Crystal & Space group & Case & Theory & Result & observed \\
\hline
Ba2La4SO7 & No. 160 & - & LDA (VWN) & calculated lowest direct band-gap energy E_dir 3.331 eV & - \\
beta-tellurium trioxide & - & -0.8% uniaxial strain along [0001] & DD-PBE0 & calculated lowest direct band-gap energy E_dir 3.279 eV & - \\
Na2H4ScO4Cl & No. 129 & - & HSE06 & calculated lowest direct band-gap energy E_dir 6.301 eV & - \\
Y3Tl3ZrTe8 & No. 166 & - & B1WC & calculated lowest direct band-gap energy E_dir 0.873 eV & - \\
Mg2CdZnTe4 & No. 115 & - & PBEsol & calculated lowest direct band-gap energy E_dir 1.449 eV & - \\
MgBeHg2S4 & I-42m & - & HSE06 & calculated lowest direct band-gap energy E_dir 2.093 eV & - \\
H2HgF4 & No. 12 & at 6 GPa & optB88-vdW & calculated lowest direct band-gap energy E_dir 2.942 eV & - \\
Cs2BaSrTe2F2 & No. 99 & at 3 GPa & evGW0@PBEsol & calculated lowest direct band-gap energy E_dir 2.484 eV & - \\
LuAu2GaS4 & No. 82 & - & DD-RSH-CAM & calculated lowest direct band-gap energy E_dir 2.159 eV & - \\
Ba3La4O9 & R32 & - & HSE06 & calculated lowest direct band-gap energy E_dir 4.390 eV & - \\
SrPb3Ga4O10 & No. 1 & - & HSE06 & calculated lowest direct band-gap energy E_dir 2.644 eV & - \\
RbTlCuAuI4 & No. 5 & +0.5% uniaxial strain along [100] & rev-vdW-DF2 & calculated lowest direct band-gap energy E_dir 2.098 eV & - \\
pyrite-type tin dioxide & No. 205 & +2.25% shear strain between [110] and [001] & GW (G0W0@r²SCAN) & calculated lowest direct band-gap energy E_dir 2.677 eV & unstrained SnO2 (rutile, P42/mnm): band gap = 3.5 eV \\
TiRhAs & No. 216 & +2% uniaxial strain along [111] & PBEsol & calculated lowest direct band-gap energy E_dir 1.631 eV & - \\
V2S5 (vanadium pentasulfide) & No. 11 & +1% biaxial strain in the (001) plane, other dimensions held & HSE06+D3(BJ) & calculated lowest direct band-gap energy E_dir 0.565 eV; ΔE vs. the undeformed cell 1.832 meV atom⁻¹; half-trace of the in-plane stress tensor (compression negative) 1.426 GPa & - \\
Si2CN4 & No. 41 & -0.5% biaxial strain in the (001) plane & r2SCAN & calculated lowest direct band-gap energy E_dir 4.977 eV & - \\
Zn2Cd3S3Se2 & R3m & - & HSE06 & calculated lowest direct band-gap energy E_dir 1.549 eV & - \\
Sr2CuGaO3S & No. 129 & +1.8% shear strain between [001] and [110] & r2SCAN & calculated lowest direct band-gap energy E_dir 1.155 eV & unstrained Sr2CuGaO3S (P4/nmm): band gap = 2.43 eV (powder, diffuse reflectance) \\
Li2In2Te3S & No. 5 & - & GW (G0W0@r²SCAN) & calculated lowest direct band-gap energy E_dir 2.639 eV & - \\
Li2CsICl2 & No. 121 & - & DD-PBE0 & calculated lowest direct band-gap energy E_dir 7.155 eV & - \\
Li2CdSiSe4 & No. 82 & - & DD-RSH-CAM & calculated lowest direct band-gap energy E_dir 4.136 eV & - \\
tetragonal zircon BiVO4 & I41/amd & - & DD-r²SCANH & calculated lowest direct band-gap energy E_dir 4.230 eV & - \\
In2AlBN4 & No. 38 & - & r²SCAN+D4 & calculated lowest direct band-gap energy E_dir 0.944 eV & - \\
LiTiPdTl & F-43m & on the lattice of LiTiPdAl & PBE0 & calculated lowest direct band-gap energy E_dir 2.202 eV & - \\
BTe3O3F15 & No. 176 & +3% biaxial strain in the (0001) plane, other dimensions held & GW (G0W0@r²SCAN) & calculated lowest direct band-gap energy E_dir 9.151 eV & - \\
Sn2GeSi5 & Cmm2 & - & HSE06 & calculated lowest direct band-gap energy E_dir 0.696 eV; hole effective mass (harmonic mean over directions) 0.161 m₀; Voigt–Reuss–Hill shear modulus 51.98 GPa; isotropic Young's modulus in the Voigt–Reuss–Hill (VRH) scheme 127.2 GPa; Poisson's ratio (Hill) 0.224; empirical-model Hv 7.849 GPa & - \\
C12H4P2Se2 & No. 2 & at 2 GPa & GLLB-SC & calculated lowest direct band-gap energy E_dir 1.077 eV & - \\
CsKAuBi & No. 40 & - & r²SCAN+D3(BJ) & calculated lowest direct band-gap energy E_dir 1.265 eV & - \\
Sc3Tl2InTe6 & No. 12 & - & HSE06 & calculated lowest direct band-gap energy E_dir 0.871 eV & - \\
AlSeF & No. 2 & - & HSE06+D3(BJ) & calculated lowest direct band-gap energy E_dir 4.266 eV & - \\
Cu2O (cuprous oxide) & No. 224 & +3% shear strain between [110] and [001] & PBEsol & calculated lowest direct band-gap energy E_dir 0.538 eV & unstrained Cu2O (Pn-3m): band gap = 2.12 eV (300 K) \\
InAlN2 & No. 156 & -0.8% uniaxial strain along [1-100] & DD-r²SCANH & calculated lowest direct band-gap energy E_dir 2.378 eV & Al0.5In0.5N (alloy, wurtzite, P63mc): optical gap = 2.56 eV (film, sputtered on sapphire, degenerate n-type 10^20-10^21 cm-3, Burstein-Moss shifted) \\